{"compound": "AlCo5", "space_group": "Cmmm", "method": "DFT (r2SCAN)", "C11 [GPa]": 239, "C12 [GPa]": 176, "C13 [GPa]": 150, "C22 [GPa]": 214, "C23 [GPa]": 168, "C33 [GPa]": 243}
{"compound": "Re3Si", "space_group": "Fm-3m", "method": "hybrid DFT (HSE06)", "bulk modulus [GPa]": 351}
{"compound": "Al9Ir3Ca2", "space_group": "Cmcm", "observed": "volume = 16.87 Å³/atom (293 K, diffraction)", "method": "DFT (r2SCAN)", "volume [Å3/atom]": 16.9}
{"compound": "Cr2MoV", "space_group": "P4/mmm", "method": "DFT (r2SCAN)", "average Bader charge of V [e]": 0.61, "average Bader charge of Mo [e]": -0.44, "average Bader charge of Cr [e]": -0.09}
{"compound": "Pt3AuZn2", "space_group": "P4/mmm", "system": "neutral Pt vacancy (next to 4 Au, 4 Pt and 4 Zn), 24-atom cell", "method": "optPBE-vdW", "DOS near EF (about ±0.4 eV) [states/eV per atom]": 0.325}
{"compound": "hexagonal TaSi2(0001) on an α-BaCu2S2(001) substrate", "method": "r²SCAN+rVV10", "remark": "this method failed a lab check: work of separation", "interface separation energy [J/m2]": 2.26}
{"compound": "(101)-oriented Cr2ThSi2C surface", "space_group": "P4/mmm", "method": "DFT (r2SCAN)", "surface energy per unit area [J/m2]": 1.83}
{"compound": "Sr2Rh3Ir", "space_group": "R-3m", "system": "(10-11) surface, ending in Rh over Sr", "method": "DFT (r2SCAN)", "work function [eV]": 2.69}
{"compound": "GaCdLi3", "space_group": "P2_1/m", "method": "DFT (r2SCAN)", "Fermi-level DOS projected onto Cd 4d orbitals (per eV per Cd atom)": 0.005, "Fermi-level DOS projected onto Ga 4s orbitals (per eV per Ga atom)": 0.040, "Fermi-level DOS projected onto Ga 4p orbitals (per eV per Ga atom)": 0.41}
{"compound": "C3H4N3ORbS3", "space_group": "P-1", "method": "hybrid DFT (HSE06)", "computed VBM–CBM gap [eV]": 3.12}
{"compound": "CdO", "space_group": "Pm-3m", "method": "DFT (r2SCAN)", "absorption cross section per unit volume of a small sphere in water from 400 to 700 nm [μm²/μm³]": 8.6, "absorption cross section per unit volume of a small sphere in water from 700 to 1350 nm [μm²/μm³]": 2.7}
{"compound": "pyrite-type GeN2", "system": "Ge(3d5/2) photoemission peak", "method": "hybrid DFT (HSE06)", "BE relative to the VBM [eV]": 29.72}
{"compound": "Bi2O5Te", "space_group": "Aem2", "method": "r²SCAN+D4", "layer exfoliation energy [meV Å⁻²]": 35.4}
{"compound": "AlCdB4", "space_group": "P6/mmm", "method": "DFT (PBEsol)", "remark": "without LO-TO splitting", "ω_max(Γ) [cm^-1]": 906}
{"compound": "Pd2MoTi3", "space_group": "Cmmm", "method": "DFT (r2SCAN)", "C11 [GPa]": 252, "C12 [GPa]": 147, "C13 [GPa]": 130, "C22 [GPa]": 257, "C23 [GPa]": 128, "C33 [GPa]": 260}
{"compound": "thallium calcium chloride", "space_group": "Cmcm", "method": "r²SCAN+rVV10", "E(VB) − E(VB−1) [eV]": 0.26}
{"compound": "In2HfI6", "space_group": "R-3", "method": "r²SCAN+rVV10", "indium electric field gradient (Vzz) [×10²¹ V/m²]": 0.70, "In quadrupolar asymmetry parameter ηQ": 0.00, "magnitude of the In quadrupole coupling constant [MHz]": 13.1, "highest In NQR frequency [MHz]": 2.19, "hafnium electric field gradient (Vzz) [×10²¹ V/m²]": 1.44, "Hf quadrupolar asymmetry parameter ηQ": 0.00}
{"compound": "amorphous Ta40Hf28Al16Zr16 oxide", "method": "r²SCAN+rVV10", "remark": "a learned potential made the glass", "average Z*(Al) [e]": 3.16, "average Z*(Hf) [e]": 5.03, "average Z*(O) [e]": -2.38, "average Z*(Ta) [e]": 5.78, "average Z*(Zr) [e]": 5.20}
{"compound": "UHgO4", "space_group": "Cmmm", "method": "r²SCAN+rVV10", "energy above the convex hull [meV/atom]": 0.0, "energy of cohesion [eV/atom]": 5.34, "calculated density [g/cm³]": 9.21, "ΔHf (incl. SOC) [eV/atom]": -2.336}
{"compound": "In4CdP4S", "space_group": "R3m", "method": "HSE06 + spin-orbit coupling", "undoped electrical conductivity over relaxation time at 900 K [×10¹⁸ per Ω m s]": 0.0015}
{"compound": "Nb3N2", "space_group": "R-3c", "method": "mBEEF", "remark": "doubtful: it includes the strain energy of another functional's geometry", "E_f [eV/atom]": -1.03}
{"compound": "MnAgCsBr4", "space_group": "P2_1/m", "method": "r²SCAN+U+rVV10", "Curie–Weiss θ [K]": -6.4}
{"compound": "Al3GaP3As", "space_group": "Amm2", "method": "DFT (PBEsol)", "remark": "doubtful", "mean electronic dielectric constant ε∞": 9.282, "zero-frequency electronic refractive index (directional average)": 3.047}
{"compound": "Ru5VTi4", "space_group": "P4/mmm", "method": "DFT (r2SCAN)", "ρλ figure of merit along the worst transport axis [×10⁻¹⁶ Ω m²]": 30.7}